When A15 IrV₃ in Pm3̄n, No. 223 (under uniaxial strain of +3% in the [001] direction) is calculated with SevenNet-0 (machine-learned potential), the frequency of the lowest Γ-point optical mode (negative values denote imaginary frequencies) is 90.95 cm^-1.
We ran GGA-PBEsol on monoclinic In₂Ga₃N₄Sb in Cm, No. 8 and found that its frequency of the lowest Γ-point optical mode (negative values denote imaginary frequencies) is 48.71 cm^-1.
We ran SevenNet-l3i5 (machine-learned potential) on tetragonal CsKO in P4/nmm, No. 129 and found that its frequency of the lowest Γ-point optical mode (negative values denote imaginary frequencies) is -61.51 cm^-1.
When monoclinic Y₈C₄Bi in C2/m, No. 12 is calculated with PET-OMat-S (machine-learned potential), the frequency of the lowest Γ-point optical mode (negative values denote imaginary frequencies) is 46.02 cm^-1.
When Rb4Ta3NbO12 in Im-3m (on the lattice of K4Ta3NbO12) is calculated with GGA-PBEsol, the frequency of the lowest Γ-point optical mode (negative values denote imaginary frequencies) is -74.52 cm^-1, the ε_∞ (isotropic average) is 5.910, the mean long-wavelength refractive index is 2.431 and the refractive index difference n_e − n_o is 0.000.
When triclinic SnKS₃ in P1̄, No. 2 (-4.5% equibiaxial strain in (001), other strain components zero) is calculated with GGA-PBEsol, the frequency of the lowest Γ-point optical mode (negative values denote imaginary frequencies) is 64.60 cm^-1.
We ran GGA-PBEsol on orthorhombic Ga₂PdCaSi in Imm2, No. 44 and found that its frequency of the lowest Γ-point optical mode (negative values denote imaginary frequencies) is 68.53 cm^-1, its electron-phonon coupling constant λ is 0.347 and its electron mean free path at 300 K is 9.979 nm.
We ran HSE06 hybrid DFT on monoclinic Al₃Ti₆CN₂ in C2/m, No. 12 and found that its frequency of the lowest Γ-point optical mode (negative values denote imaginary frequencies) is 192.1 cm^-1.
We ran r2SCAN+D3(BJ) on irarsite (IrAsS) in P2₁3, No. 198 and found that its frequency of the lowest Γ-point optical mode (negative values denote imaginary frequencies) is 131.5 cm^-1, its ε_∞ (isotropic average) is 13.71, its mean long-wavelength refractive index is 3.703 and its refractive index difference n_e − n_o is 0.000.
When hcp Ag (+4.5% [0001]/[112̄0] shear strain) is calculated with GGA-PBEsol, the frequency of the lowest Γ-point optical mode (negative values denote imaginary frequencies) is 65.65 cm^-1.
When tetragonal CoO in P4₂/mmc, No. 131 is calculated with r2SCAN meta-GGA (remark: doubtful: it relaxed to a cell whose proportions differ from the given one's by over 8%), the frequency of the lowest Γ-point optical mode (negative values denote imaginary frequencies) is 175.2 cm^-1.
We ran GGA-PBEsol on tetragonal HgCu₂SiSe₄ in I4̄2m, No. 121 (biaxially strained by -4.5% in the (001) plane) and found that its frequency of the lowest Γ-point optical mode (negative values denote imaginary frequencies) is 33.70 cm^-1.
When rhombohedral Hf₃Ge₃N₈ in R3̄m, No. 166 (biaxially strained by -3% in the (112̄0) plane) is calculated with GGA-PBEsol, the frequency of the lowest Γ-point optical mode (negative values denote imaginary frequencies) is 71.39 cm^-1, the ε_∞ (isotropic average) is 8.546 and the mean long-wavelength refractive index is 2.923.
We ran GGA-PBEsol on cubic perovskite MgKF₃ and found that its frequency of the lowest Γ-point optical mode (negative values denote imaginary frequencies) is 147.5 cm^-1, its average κ_L at 300 K is 6.099 W m⁻¹ K⁻¹ and its isotropic average of the lattice thermal conductivity tensor at 300 K in the absence of isotopic disorder is 6.148 W m⁻¹ K⁻¹. Experimentally, it has a thermal conductivity of 10 W/(m K) (295 K).
We ran GGA-PBEsol on cubic CrSe₂ in Pa3̄, No. 205 (with the lattice vectors of CrS₂) and found that its frequency of the lowest Γ-point optical mode (negative values denote imaginary frequencies) is 85.91 cm^-1.
We ran rev-vdW-DF2 on monoclinic SnHfS₂Se₂ in Pm, No. 6 and found that its frequency of the lowest Γ-point optical mode (negative values denote imaginary frequencies) is 46.89 cm^-1.
We ran SevenNet-l3i5 (machine-learned potential) on orthorhombic Hg₃S₂Se in Cmc2₁, No. 36 and found that its frequency of the lowest Γ-point optical mode (negative values denote imaginary frequencies) is 21.04 cm^-1.
We ran GGA-PBEsol on orthorhombic Zn₃SrBaO₅ in Amm2, No. 38 and found that its frequency of the lowest Γ-point optical mode (negative values denote imaginary frequencies) is -185.3 cm^-1.
We ran GGA-PBEsol on orthorhombic ordered HgS₀.₂₅Te₀.₇₅ in Pmm2, No. 25 (remark: metallic, and in good metals electrons carry most of the heat; the lattice part leaves out scattering by electrons, so may be too high) and found that its frequency of the lowest Γ-point optical mode (negative values denote imaginary frequencies) is 16.84 cm^-1, its average κ_L at 300 K is 0.662 W m⁻¹ K⁻¹ and its isotropic average of the lattice thermal conductivity tensor at 300 K in the absence of isotopic disorder is 0.663 W m⁻¹ K⁻¹.
When rhombohedral Al₃NiW₂ in R3̄m, No. 166 (under uniaxial strain of -4.5% in the [0001] direction) is calculated with HSE06 hybrid DFT, the frequency of the lowest Γ-point optical mode (negative values denote imaginary frequencies) is 115.5 cm^-1.
We ran PET-OMAD-S (machine-learned potential) on CoPdO3 in R3c and found that its frequency of the lowest Γ-point optical mode (negative values denote imaginary frequencies) is 186.5 cm^-1.
We ran PBEsol+D3(BJ) on NaLi4NBr2 in R-3m and found that its frequency of the lowest Γ-point optical mode (negative values denote imaginary frequencies) is 76.18 cm^-1.
We ran r2SCAN meta-GGA on tetragonal TaAs in I4₁md, No. 109 and found that its frequency of the lowest Γ-point optical mode (negative values denote imaginary frequencies) is 124.0 cm^-1.
When rhombohedral Al₅PAsSb₃ in R3m, No. 160 is calculated with PET-OMat-S (machine-learned potential), the frequency of the lowest Γ-point optical mode (negative values denote imaginary frequencies) is 39.99 cm^-1.
We ran r2SCAN meta-GGA on rhombohedral Ga₃RuMg₂ in R3̄m, No. 166 (biaxially strained by -1% in the (0001) plane) and found that its frequency of the lowest Γ-point optical mode (negative values denote imaginary frequencies) is 58.91 cm^-1.
We ran GGA-PBEsol on rhombohedral AuBa₂O₂Cl in R3̄m, No. 166 (biaxially strained by -1% in the (112̄0) plane) and found that its frequency of the lowest Γ-point optical mode (negative values denote imaginary frequencies) is 43.25 cm^-1, its ε_∞ (isotropic average) is 3.818 and its mean long-wavelength refractive index is 1.954.
When ScInW2N6 in Pm (-2% biaxial strain in the (100) plane) is calculated with HSE06 hybrid DFT, the frequency of the lowest Γ-point optical mode (negative values denote imaginary frequencies) is 59.52 cm^-1.
We ran PET-OMat-S (machine-learned potential) on ZnSc2GeN4 in I-42m and found that its frequency of the lowest Γ-point optical mode (negative values denote imaginary frequencies) is 154.1 cm^-1.
When rhombohedral GaAl₂As₃ in R3, No. 146 is calculated with GFN1-xTB (tight binding), the frequency of the lowest Γ-point optical mode (negative values denote imaginary frequencies) is 42.74 cm^-1.
We ran PET-OMAD-S (machine-learned potential) on orthorhombic Mo₂W in Fmmm, No. 69 (with the lattice vectors of NbMo₂) and found that its frequency of the lowest Γ-point optical mode (negative values denote imaginary frequencies) is 124.7 cm^-1.
We ran GGA-PBEsol on rhombohedral ordered In₀.₂₅Ga₀.₇₅N in R3m, No. 160 (+1.5% [11̄00]/[112̄0] shear strain) and found that its frequency of the lowest Γ-point optical mode (negative values denote imaginary frequencies) is 73.66 cm^-1.
When orthorhombic AgYSSe in Cmm2, No. 35 is calculated with r2SCAN meta-GGA, the frequency of the lowest Γ-point optical mode (negative values denote imaginary frequencies) is 34.62 cm^-1, the ε_∞ (isotropic average) is 7.455 and the mean long-wavelength refractive index is 2.730.